formula; space group; system; theory; remark; result; experimental value
Gd3Ga5O12; Ia-3d; on the r2SCAN structure; r²SCAN with independent particles and HSE06's gap, where absorption reaches 1 per μm; -; calculated optical band gap 5.20 eV; band gap = 5.66 eV (single crystal, spectroscopic ellipsometry and transmittance)
ScPt₂In intermetallic; Cmcm, no. 63; -; r2SCAN; -; DOS(E_F) 0.43 per eV per atom; -
P63/mmc WSe2(0001) on R-3m CdCN2(01-12); -; -; r²SCAN+rVV10 with HSE06 band edges; -; "VBM of WSe₂ relative to CdCN₂ 0.53 eV; CBM of WSe₂ relative to CdCN₂ -1.65 eV"; -
rubidium zirconium telluride (Rb₄Zr₃Te₁₆); C2/c, no. 15; -; HSE06; -; "calculated E_g^dir 1.53 eV; calculated band gap with SOC 1.45 eV; calculated spin-orbit-corrected direct band-gap energy 1.45 eV"; -
Sc₂Ga₄AlInO₁₂; C2, no. 5; -1% uniaxial deformation along [100]; HSE06; -; calculated smallest direct gap 4.576 eV; -
copper molybdenum telluride (CuMo₆Te₆); C2, no. 5; -; r²SCAN+rVV10; -; "Te 5p orbital occupancy per atom 4.3; occupied Te 5p band centre relative to E_F -2.82 eV"; -
pyrochlore indium digermanate; -; +1.2% uniaxial deformation along [110]; PBEsol; -; calculated smallest direct gap 1.379 eV; unstrained In2Ge2O7 (C2/m): band gap = 4.43 eV
strontium titanium oxide (Sr₅Ti₅O₁₃); P-1, no. 2; -; PBEsol+U; -; ε_s 66.3; -
Si₃As₄; P-43m, no. 215; -; r2SCAN; -; "C11 111 GPa; C12 43.5 GPa; C44 57.7 GPa"; -
largely disordered Ti₃Pt on a-HfO₂, with 4.5 O/nm² at the interface; -; -; r2SCAN; "a learned potential made the glass; this method failed its lab check"; eWF 3.555 eV; -
sodium copper gold phosphide (Na₄CuAuP₂); C2/m, no. 12; -; r2SCAN; -; heat of formation -0.53 eV per atom; -
europium magnesium tantalum oxide (Eu₃MgTa₂O₉); P-3m1, no. 164; -; r2SCAN; -; calculated bandgap energy 0.25 eV; -
AcH₂At; P-3m1, no. 164; -; r²SCAN+rVV10; -; "average Ac Bader charge 1.98 e; average H Bader charge -0.68 e; average At Bader charge -0.62 e"; -
calcium lanthanum copper selenide (CaLaCuSe₃); Cmcm, no. 63; -; r²SCAN+rVV10; -; electron effective mass 0.81 m₀; -
CrFe₆Al₅ intermetallic; Cmmm, no. 65; -; r2SCAN; -; magnetic moment per atom 0.00 μ_B/atom; -
CdGeAs₂ (110)/MgGeAs₂ (110) interface; -; -; r²SCAN+rVV10; -; "W_sep 1.51 J m⁻²; shortest interatomic distance across the interface 2.43 angstrom; potential energy step across the interfacial dipole layer 0.10 eV"; -
Hf₂BBi; P6₃/mmc, no. 194; -; r2SCAN; -; "magnitude of the B quadrupole coupling constant 0.094 MHz; highest B NQR frequency 0.047 MHz; bismuth electric field gradient (V_zz) -62.1 ×10²¹ V/m²; η_Q(Bi) 0.00; magnitude of the Bi quadrupole coupling constant 634 MHz; highest Bi NQR frequency 106 MHz"; -
Zr₀.₇₅Si₀.₂P₀.₀₅ glass; -; -; r2SCAN; a learned potential made the glass; "mass density 6.052 g/cm³; mean coordination number (MCN) 11.963; average bond length 3.090 angstrom; formation energy per atom -0.471 eV per atom"; -
CaAg₂GeSe₄; I222, no. 23; -; r²SCAN with spin–orbit coupling; The undoped crystal's own electrons and holes change the coefficient by 10 μV/K or more up to 10¹⁸ per cm³ at 300 K, up to 10¹⁹ at 600 K and up to 10¹⁹ at 900 K, and the second set's often at heavier doping and lower temperature too. Those values hang on the gap, and on giving electrons and holes the same relaxation time. r2SCAN usually makes a gap too narrow. HSE06 gives these bands a gap of 0.63 eV; "thermopower S (undoped, c direction, 300 K) 121 μV/K; thermopower S (undoped, c direction, 600 K) 91 μV/K; thermopower S (undoped, c direction, 900 K) 84 μV/K"; -
NiS (02-21)/SiO₂ (100) (P4₁2₁2) interface; -; -; r²SCAN+rVV10; -; shortest interatomic distance across the interface 1.78 angstrom; -
YGaBAs₃; C222₁, no. 20; -; r2SCAN; -; volume per atom 22.2 Å^3/atom; -
HoBi₂O₄I; P4/mmm, no. 123; 600 K; r2SCAN; -; "third- to second-order force ratio F_3/F_2 in percent at classical thermal displacements 22; Γ_4ph as a percentage of Γ_total for heat-carrying phonons 19; percentage of lattice thermal conductivity from wave-like tunnelling 12"; -
KLaSiS₄; P2₁/m, no. 11; -; r²SCAN+rVV10; -; "electron DOS mass m_de 2.1 m₀; effective density of states in the conduction band at room temperature 7.6e+19 cm⁻³; gap to the next-higher conduction band 0.40 eV; m_h* 0.84 m₀; m_h* (DOS) 2.9 m₀; N_v at room temperature 1.2e+20 cm⁻³"; -
Mg4S2SeTe; P4mm; -; PBEsol; doubtful; m_h* (harmonic average over directions) 0.444 m₀; -
potassium lead oxide (K₆PbO₅); I4mm, no. 107; -; HSE06; -; "calculated E_g^dir 2.78 eV; calculated band gap with SOC 2.78 eV; calculated spin-orbit-corrected direct band-gap energy 2.78 eV"; -
MgPd5Au2; I4/mmm; -; r2SCAN; -; ρλ product along the least favorable axis 13.6 ×10⁻¹⁶ Ω m²; -
KHCO3; P21/c; holes; r²SCAN with spin–orbit coupling; The holes are so heavy that they may hop rather than move in bands, which the calculation assumes; "thermoelectric power (TEP) at room temperature with doping of 1e+18 per cubic centimetre 714 μV/K; thermoelectric power (TEP) at room temperature with doping of 1e+19 per cubic centimetre 515 μV/K; thermoelectric power (TEP) at room temperature with doping of 1e+20 per cubic centimetre 318 μV/K; thermoelectric power (TEP) at room temperature with doping of 1e+21 per cubic centimetre 129 μV/K"; -
BaLa2WO7; P21/c; -; r2SCAN; -; "lattice vibrational free energy at 50 K 56 meV per atom; lattice vibrational free energy at 100 K 54 meV per atom; lattice vibrational free energy at 200 K 41 meV per atom; lattice vibrational free energy at 298 K 20 meV per atom; lattice vibrational free energy at 600 K -81 meV per atom; lattice vibrational free energy at 1000 K -273 meV per atom"; -
HfCu₅Al₄ intermetallic; P4/mmm, no. 123; -; SevenNet-0 (machine-learned potential); "doubtful: it relaxed to a cell whose proportions differ from the given one's by over 8%; without LO-TO splitting"; top zone-centre optical mode 379 cm^-1; -
infinite-layer SrCuO₂; P4/mmm, no. 123; -; HSE06; -; volume per atom 13.2 Å^3/atom; -
Rb₂GaBS₄; Fddd, no. 70; -; r²SCAN+rVV10; -; "rubidium electric field gradient (V_zz) -3.14 ×10²¹ V/m²; η_Q(Rb) 0.88; magnitude of the Rb quadrupole coupling constant 10.1 MHz; highest Rb NQR frequency 5.69 MHz; gallium electric field gradient (V_zz) -3.15 ×10²¹ V/m²; η_Q(Ga) 0.12"; -
silver zinc scandium fluoride (Ag₂ZnScF₇); Imm2, no. 44; -; r2SCAN; -; "energy above hull (E_hull) 12 meV per atom; atomization energy per atom 4.25 eV per atom; ρ 4.96 g/cm³"; -